{"formula": "NiIn2", "sg": "Fm-3m", "xc": "DFT (r2SCAN)", "ω_p [eV]": 7.74, "r.m.s. Fermi speed [×10⁵ m/s]": 10.2, "ρλ [×10⁻¹⁶ Ω m²]": 8.43}
{"formula": "Sc3PbC", "sg": "Pm-3m", "xc": "DFT (r2SCAN)", "ω_p [eV]": 2.93, "r.m.s. Fermi speed [×10⁵ m/s]": 3.48, "ρλ [×10⁻¹⁶ Ω m²]": 20.1}
{"formula": "TaCu2Au3", "sg": "P4/mmm", "xc": "DFT (r2SCAN)", "ω_p [eV]": 6.47, "r.m.s. Fermi speed [×10⁵ m/s]": 7.09, "ρλ [×10⁻¹⁶ Ω m²]": 8.87, "smallest principal plasma frequency [eV]": 5.33, "largest principal plasma frequency [eV]": 6.97, "resistivity–mean free path product along the best axis [×10⁻¹⁶ Ω m²]": 7.68}
{"formula": "Yb2RuH6", "sg": "Fm-3m", "xc": "DFT (r2SCAN)", "ω_p [eV]": 0.70, "r.m.s. Fermi speed [×10⁵ m/s]": 0.96, "ρλ [×10⁻¹⁶ Ω m²]": 163}
{"formula": "U2N3", "sg": "P-3m1", "xc": "DFT (r2SCAN)", "ω_p [eV]": 1.25, "r.m.s. Fermi speed [×10⁵ m/s]": 1.62, "ρλ [×10⁻¹⁶ Ω m²]": 53.8, "smallest principal plasma frequency [eV]": 1.17, "largest principal plasma frequency [eV]": 1.40, "resistivity–mean free path product along the best axis [×10⁻¹⁶ Ω m²]": 44.1}
{"formula": "Ti2CTe", "sg": "R3m", "xc": "DFT (r2SCAN)", "ω_p [eV]": 2.87, "r.m.s. Fermi speed [×10⁵ m/s]": 4.55, "ρλ [×10⁻¹⁶ Ω m²]": 27.7, "smallest principal plasma frequency [eV]": 2.53, "largest principal plasma frequency [eV]": 3.03, "resistivity–mean free path product along the best axis [×10⁻¹⁶ Ω m²]": 25.1}
{"formula": "Er6CoTe2", "sg": "Amm2", "xc": "r2SCAN+rVV10", "ω_p [eV]": 1.58, "r.m.s. Fermi speed [×10⁵ m/s]": 1.71, "ρλ [×10⁻¹⁶ Ω m²]": 36.8, "smallest principal plasma frequency [eV]": 1.18, "largest principal plasma frequency [eV]": 2.12, "resistivity–mean free path product along the best axis [×10⁻¹⁶ Ω m²]": 21.3}
{"formula": "Ti3Ir2Au3", "sg": "P-62m", "xc": "DFT (r2SCAN)", "ω_p [eV]": 2.80, "r.m.s. Fermi speed [×10⁵ m/s]": 2.71, "ρλ [×10⁻¹⁶ Ω m²]": 18.8, "smallest principal plasma frequency [eV]": 2.32, "largest principal plasma frequency [eV]": 3.02, "resistivity–mean free path product along the best axis [×10⁻¹⁶ Ω m²]": 16.2}
{"formula": "MgCuAgGa", "sg": "F-43m", "xc": "DFT (r2SCAN)", "ω_p [eV]": 7.96, "r.m.s. Fermi speed [×10⁵ m/s]": 13.5, "ρλ [×10⁻¹⁶ Ω m²]": 10.6}
{"formula": "MgPd6Ag3", "sg": "P21/m", "xc": "DFT (r2SCAN)", "ω_p [eV]": 4.64, "r.m.s. Fermi speed [×10⁵ m/s]": 5.25, "ρλ [×10⁻¹⁶ Ω m²]": 13.5, "smallest principal plasma frequency [eV]": 4.19, "largest principal plasma frequency [eV]": 4.97, "resistivity–mean free path product along the best axis [×10⁻¹⁶ Ω m²]": 11.8}
{"formula": "La2Rh4AgSb3", "sg": "P-4m2", "xc": "DFT (r2SCAN)", "ω_p [eV]": 3.04, "r.m.s. Fermi speed [×10⁵ m/s]": 4.32, "ρλ [×10⁻¹⁶ Ω m²]": 24.9, "smallest principal plasma frequency [eV]": 2.41, "largest principal plasma frequency [eV]": 3.31, "resistivity–mean free path product along the best axis [×10⁻¹⁶ Ω m²]": 20.1}
{"formula": "CaMg4Si3", "sg": "P4/mmm", "xc": "DFT (r2SCAN)", "ω_p [eV]": 2.00, "r.m.s. Fermi speed [×10⁵ m/s]": 4.20, "ρλ [×10⁻¹⁶ Ω m²]": 55.3, "smallest principal plasma frequency [eV]": 1.83, "largest principal plasma frequency [eV]": 2.07, "resistivity–mean free path product along the best axis [×10⁻¹⁶ Ω m²]": 50.3}
{"formula": "Ba2EuReO6", "sg": "Fm-3m", "xc": "DFT (r2SCAN)", "ω_p [eV]": 1.59, "r.m.s. Fermi speed [×10⁵ m/s]": 1.83, "ρλ [×10⁻¹⁶ Ω m²]": 37.3, "transport spin polarization [%]": 100}
{"formula": "KAg2Sb2", "sg": "C2/m", "xc": "r2SCAN+rVV10", "ω_p [eV]": 3.77, "r.m.s. Fermi speed [×10⁵ m/s]": 7.04, "ρλ [×10⁻¹⁶ Ω m²]": 24.9, "smallest principal plasma frequency [eV]": 3.21, "largest principal plasma frequency [eV]": 4.06, "resistivity–mean free path product along the best axis [×10⁻¹⁶ Ω m²]": 21.0}
{"formula": "La3Pd7Cu2", "sg": "R-3m", "xc": "DFT (r2SCAN)", "ω_p [eV]": 2.88, "r.m.s. Fermi speed [×10⁵ m/s]": 3.40, "ρλ [×10⁻¹⁶ Ω m²]": 21.5, "smallest principal plasma frequency [eV]": 2.46, "largest principal plasma frequency [eV]": 3.58, "resistivity–mean free path product along the best axis [×10⁻¹⁶ Ω m²]": 14.4}
{"formula": "cubic ReO3", "sg": "Pm-3m", "xc": "DFT (r2SCAN)", "ω_p [eV]": 5.86, "r.m.s. Fermi speed [×10⁵ m/s]": 9.06, "ρλ [×10⁻¹⁶ Ω m²]": 13.0, "measured": "plasma energy 5.5 eV (by Drude analysis of optical data, on a bulk sample)"}
{"formula": "La2RhZn", "sg": "P2/m", "xc": "DFT (r2SCAN)", "ω_p [eV]": 3.74, "r.m.s. Fermi speed [×10⁵ m/s]": 4.59, "ρλ [×10⁻¹⁶ Ω m²]": 17.0, "smallest principal plasma frequency [eV]": 3.21, "largest principal plasma frequency [eV]": 4.08, "resistivity–mean free path product along the best axis [×10⁻¹⁶ Ω m²]": 14.5}
{"formula": "SrNiP", "sg": "P63/mmc", "xc": "DFT (r2SCAN)", "ω_p [eV]": 4.36, "r.m.s. Fermi speed [×10⁵ m/s]": 4.51, "ρλ [×10⁻¹⁶ Ω m²]": 14.2, "smallest principal plasma frequency [eV]": 0.85, "largest principal plasma frequency [eV]": 5.31, "resistivity–mean free path product along the best axis [×10⁻¹⁶ Ω m²]": 9.72}
{"formula": "Li4Y5Tl4", "sg": "I4/m", "xc": "DFT (r2SCAN)", "ω_p [eV]": 2.68, "r.m.s. Fermi speed [×10⁵ m/s]": 4.56, "ρλ [×10⁻¹⁶ Ω m²]": 34.3, "smallest principal plasma frequency [eV]": 1.01, "largest principal plasma frequency [eV]": 4.41, "resistivity–mean free path product along the best axis [×10⁻¹⁶ Ω m²]": 13.2}
{"formula": "Hf2Pd3Cu3", "sg": "R32", "xc": "DFT (r2SCAN)", "ω_p [eV]": 3.78, "r.m.s. Fermi speed [×10⁵ m/s]": 4.22, "ρλ [×10⁻¹⁶ Ω m²]": 16.2, "smallest principal plasma frequency [eV]": 3.62, "largest principal plasma frequency [eV]": 3.86, "resistivity–mean free path product along the best axis [×10⁻¹⁶ Ω m²]": 16.1}
{"formula": "Ta10Ga6B", "sg": "P-31m", "xc": "DFT (r2SCAN)", "ω_p [eV]": 2.87, "r.m.s. Fermi speed [×10⁵ m/s]": 3.12, "ρλ [×10⁻¹⁶ Ω m²]": 21.3, "smallest principal plasma frequency [eV]": 2.09, "largest principal plasma frequency [eV]": 3.99, "resistivity–mean free path product along the best axis [×10⁻¹⁶ Ω m²]": 12.0}
{"formula": "Y3SbAs2", "sg": "P-3m1", "xc": "r2SCAN+rVV10", "ω_p [eV]": 2.23, "r.m.s. Fermi speed [×10⁵ m/s]": 6.63, "ρλ [×10⁻¹⁶ Ω m²]": 66.3, "smallest principal plasma frequency [eV]": 2.13, "largest principal plasma frequency [eV]": 2.28, "resistivity–mean free path product along the best axis [×10⁻¹⁶ Ω m²]": 64.4}
{"formula": "BaNi5As2", "sg": "Immm", "xc": "DFT (r2SCAN)", "ω_p [eV]": 2.91, "r.m.s. Fermi speed [×10⁵ m/s]": 2.64, "ρλ [×10⁻¹⁶ Ω m²]": 17.6, "smallest principal plasma frequency [eV]": 2.25, "largest principal plasma frequency [eV]": 3.32, "resistivity–mean free path product along the best axis [×10⁻¹⁶ Ω m²]": 13.6}
{"formula": "La5Ir6In11", "sg": "Cmmm", "xc": "DFT (r2SCAN)", "ω_p [eV]": 2.67, "r.m.s. Fermi speed [×10⁵ m/s]": 3.99, "ρλ [×10⁻¹⁶ Ω m²]": 30.3, "smallest principal plasma frequency [eV]": 1.30, "largest principal plasma frequency [eV]": 4.05, "resistivity–mean free path product along the best axis [×10⁻¹⁶ Ω m²]": 14.0}